DFT results

formula & symmetry & system & method & surface ionization potential (IP) [eV] & measured \\
\hline
UCdO4 & Cmmm & (010) surface, 7.1 Å film & DFT-HSE06 & 7.81 & - \\
HfMgN2(001) surface & I41/amd, #141 & N termination above MgHf, from the bulk band edges & DFT-HSE06 & 4.79 & - \\
ordered In0.5Ga0.5Br2(010) surface & P2/c, #13 & 2 Br termination above In, from the bulk band edges & r²SCAN+rVV10 & 6.77 & - \\
Cl5Cs2Tl3(100) surface & C2/m, #12 & 6.7 Å slab & DFT-r2SCAN & 5.41 & - \\
Al22GdO34(001) surface & P-1, #2 & 2 Al termination above 8 O, from the bulk band edges & DFT-HSE06 & 3.28 & - \\
Al2O4Sr(001) surface & C2, #5 & Sr termination above O, from the bulk band edges & DFT-HSE06 & 7.01 & - \\
GaI4Tl(001) surface & P21/c, #14 & I termination above I, from the bulk band edges & DFT-HSE06 & 7.02 & - \\
PbZrF6 & Cmme & (110) surface, 15.6 Å film & DFT-r2SCAN & 8.73 & - \\
half-Heusler AsCoTi(111) surface & - & As termination above Co, from the bulk band edges & DFT-r2SCAN & 5.57 & - \\
AlB3O7Sr(010) surface & Cmme, #67 & SrO termination above B, from the bulk band edges & DFT-r2SCAN & 4.76 & - \\
CoF4Rb2(114) surface & I4/mmm, #139 & RbF termination above a half layer of F and Co, from the bulk band edges & r²SCAN+U & 5.18 & - \\
AgAsS & Pnma & (101) surface, ending in S over Ag, from the bulk band edges & DFT-HSE06 & 5.04 & - \\
ordered MgSe0.5Te0.5(110) surface & I-42d, #122 & 13.1 Å slab & HISS & 6.79 & - \\
ordered In1.5Ga0.5O3(332) surface & Ia-3, #206 & O (out of In2O2) termination above a half layer of In2O2, In4O6 (out of In4O8) and O, from the bulk band edges & DFT-HSE06 & 7.41 & - \\
GePo4RaTl2(110) surface & P-421c, #114 & - & DFT-r2SCAN & 4.30 & - \\
CaSc2O4 & Pnma & (001) surface & DFT-r2SCAN & 5.98 & - \\
paraguanajuatite (Bi2Se3) & - & (0001) face, Se termination above Bi, from the bulk band edges & DFT-HSE06 & 5.88 & - \\
CdZn3S4 & Pmn21 & (010) surface, 13.4 Å film & DFT-HSE06 & 6.33 & - \\
S3Sn2(10-1) surface & P21/m, #11 & SnS termination above S, from the bulk band edges & DFT-HSE06 & 5.61 & S3Sn2 (Pnma): surface ionisation energy 4.66 eV (single crystal, XPS valence band edge and secondary electron cutoff) \\
Al2S3SeZn(1-10) surface & P1, #1 & a half layer of AlSeS termination above ZnAlS2, from the bulk band edges & DFT-HSE06 & 7.62 & - \\
Ba2FN(0001) surface & R-3m, #166 & a half layer of F termination above Ba, from the bulk band edges & DFT-r2SCAN & 2.91 & - \\
BaTe2(110) surface & I4/mcm, #140 & a half layer of Te termination above Te, from the bulk band edges & r²SCAN+rVV10 & 4.63 & - \\
Bi2MgO6(201) surface & P42/mnm, #136 & O termination above Bi, O, O and Mg, from the bulk band edges & DFT-r2SCAN & 6.39 & - \\
Ca2O9V2(110) surface & C2/c, #15 & 2 O termination above CaO2, from the bulk band edges & DFT-r2SCAN & 6.99 & - \\